Computed values

At the HSE06 hybrid DFT level, SrSb2O4 [C2/m] shows a computed Eg of 3.96 eV. According to r²SCAN+rVV10, La3Sb2Te [Immm] has a nearest-neighbour La–Sb distance of 3.22 angstrom and a nearest-neighbour La–Te distance of 3.25 angstrom. According to r²SCAN+rVV10, C9H7I2Mo [P-1] has an effective electron mass at 12° to the a direction of 2.0 m0, an electron effective mass at 17° from the normal to the ab plane of 2.9 m0 and a conduction-band effective mass at 13° to the b direction of 6.0 m0. According to r2SCAN meta-GGA, AgAuGa2O4 [P-6m2] (at 600 K) has a median mean free path (MFP) of heat-conducting phonons of 18 nm, a thermal-conductivity-weighted median phonon group velocity of 3.0 km/s and a median lifetime of heat-carrying phonons of 6.2 ps. At the r²SCAN+rVV10 level, SnSeS [C2/m] (at 600 K) shows a lattice component of thermal conductivity (κl) of 4.0 W/m·K, a lattice thermal conductivity without isotope scattering of 4.0 W/m·K, a lattice thermal conductivity at a grain size of 100 nm of 2.8 W/m·K, a lattice thermal diffusivity αL of 2.4 mm²/s, a ρc_v of 1.62 MJ/(m³ K) and a Cv-weighted anharmonic phonon linewidth as % of frequency of 4.7. According to HSE06 hybrid DFT, the point defect Au(Zn) (site 2 of 2) in CdHgZnS3 [Pmm2] (1 in 4) (remark: doubtful: it includes the strain energy of another functional's geometry) has an energy of substitution of 2.99 eV. According to r2SCAN meta-GGA, PrPaNi2In [Cmmm] (remark: 4f moments left out) has a net magnetization of 0.00 Bohr magnetons per atom. According to r²SCAN+rVV10, Ba2LaGaS5 [P-1] has an elastic constant C11 of 58.2 GPa, an elastic constant C12 of 27.8 GPa, an elastic constant C13 of 24.8 GPa, an elastic constant C22 of 84.1 GPa, an elastic constant C23 of 26.6 GPa and an elastic constant C33 of 66.0 GPa. According to r2SCAN meta-GGA, LaYMgZn [P4mm] has a principal component of the electric field gradient at the lanthanum site of -7.04 ×10²¹ V/m², an EFG asymmetry parameter η at the La site of 0.00, an absolute value of the nuclear quadrupole coupling constant of lanthanum of 35.1 MHz, a highest La NQR frequency of 7.51 MHz, a principal component of the electric field gradient at the yttrium site of 2.74 ×10²¹ V/m² and an EFG asymmetry parameter η at the Y site of 0.00. According to r²SCAN+rVV10, C32H20Cl4Cu2N2O8 [C2/m] has a convex hull distance ΔE_hull of 265 meV atom⁻¹, a cohesive energy per atom of 5.23 eV per atom and a density ρ of 1.72 g/cm^3. According to r²SCAN+rVV10 shifted to the HSE06 gap, CH5ClNO3PZn [P2_1/c] has a refractive index at 589 nm nearly normal to the bc plane of 1.64, a refractive index at 6° from [001] at a wavelength of 589 nm of 1.65 and a refractive index at 589 nm for light polarized along b of 1.65. At the r²SCAN with HSE06 band edges level, Mn on Li's site in Li2B6O9F2 [Cc] (site 4a at 0 0.04 0) shows a ZPL position for hole capture by a center of charge -1 of 5.54 eV, a Franck–Condon shift for hole capture at charge -1 of 2.57 eV, an average vibrational quantum for hole capture by a center of charge -1 of 94 meV, a classical activation energy for non-radiative capture of a hole by the defect with charge -1 of 0.86 eV, an emission maximum assuming radiative hole capture by a center of charge -1 of 2.97 eV and a 300 K emission peak width (FWHM) for capture of a VBM hole by the -1 charge state of 1.19 eV. At the r²SCAN+SOC level, TmIr3B2 [P6/mmm] (remark: The undoped crystal's own electrons and holes change the coefficient by 10 μV/K or more up to 10²¹ per cm³ at 300 K, up to 10²¹ at 600 K and up to 10²¹ at 900 K, and the second set's often at heavier doping and lower temperature too. Those values, of which some even have their sign reversed, hang on the overlap, and on giving electrons and holes the same relaxation time. r2SCAN can close a real gap. In the DFT code and without spin-orbit coupling, HSE06 gives these bands no gap) shows an intrinsic Saa(300 K) of -4 μV/K, an intrinsic Saa(600 K) of -10 μV/K, an intrinsic Saa(900 K) of -18 μV/K, an intrinsic Seebeck coefficient along the c axis at 300 K of -15 μV/K, an intrinsic Seebeck coefficient along the c axis at 600 K of -27 μV/K and an intrinsic Seebeck coefficient along the c axis at 900 K of -34 μV/K. According to r2SCAN meta-GGA, Ge3Sn3Se2Te4 [C2/m] has a wavenumber of the lowest-lying optical phonon at the Brillouin zone centre (negative if imaginary) of -49.90 cm^-1. At the r²SCAN with HSE06 band edges level, the point defect Ni(Sn) in Cu2CdSnSe3S [Cm] (in the growth that favours it most) shows a formation energy in the +1 charge state with the Fermi level at the valence band maximum of 1.58 eV, a formation energy in the 0 charge state with the Fermi level at the valence band maximum of 1.11 eV, a formation energy in the -1 charge state with the Fermi level at the valence band maximum of 1.47 eV and a formation energy in the -2 charge state with the Fermi level at the valence band maximum of 2.54 eV. According to r2SCAN meta-GGA, NbZn2 [P6/mmm] has an atomic volume of 15.2 Å³ per atom. Experimentally, NbZn2 (P63/mmc) has a volume of 15.02 Å³/atom (diffraction). According to DFT (PBEsol), TiCo4Al3 [I4/mmm] has a density ρ of 6.526 g/cm^3, an average nearest-neighbour interatomic distance of 2.460 angstrom, a unit cell dimension a of 4.029 angstrom, a cell parameter along the c axis of 11.43 angstrom and an average Co-site bond length (12 nearest neighbors) of 2.595 angstrom. At the HSE06+SOC level, free carriers (electrons) in KTlCl4 [I4_1/a] shows a thermoelectric power (TEP) at 300 K with doping of 1e+18 per cubic centimetre of -439 μV/K, a thermoelectric power (TEP) at 300 K with doping of 1e+19 per cubic centimetre of -246 μV/K, a thermoelectric power (TEP) at 300 K with doping of 1e+20 per cubic centimetre of -89 μV/K and a thermoelectric power (TEP) at 300 K with doping of 1e+21 per cubic centimetre of -40 μV/K. According to DD-RSH-CAM, CsCu2Cl2I [P21/m] has a computed Eg^dir of 5.423 eV. According to r²SCAN+rVV10, Y5SiTe4 [I4/m] has an interband ε2 at 0.5 eV of 16, an interband ε2 at 0.75 eV of 7.1, an interband ε2 at 1 eV of 5.2, an interband ε2 at 1.25 eV of 3.5, an interband ε2 at 1.5 eV of 2.8 and an interband ε2 at 2 eV of 5.5. At the DFT (PBEsol) level, metacinnabar (mercury sulfide) (-0.5% uniaxial strain along [001]) shows an atomic volume of 25.6 Å³ per atom. Experimentally, unstrained HgS (F-43m) has a volume of 25.05 Å³/atom (diffraction). According to r2SCAN meta-GGA, titanium phosphide [P6_3/mmc] (remark: metallic, and in good metals electrons carry most of the heat) has a Wiedemann–Franz estimate of κe at T = 300 K of 27 W/m·K, a Pugh's ductility index (B/G) of 1.48, a longitudinal sound velocity vL of 8.09 km/s, a shear wave velocity of 4.82 km/s, an average elastic wave velocity vm of 5.34 km/s, a Debye temperature of 638 K and an amorphous limit of the lattice thermal conductivity of 1.6 W/m·K. At the r²SCAN+rVV10 level, Cs3Na2Cl5 [Immm] shows an electron effective mass of 0.46 m0. According to DFT (PBEsol), InGa6As5Sb2 [Imm2] (+1% biaxial strain in the (001) plane) has an atomic volume of 25.3 Å³ per atom.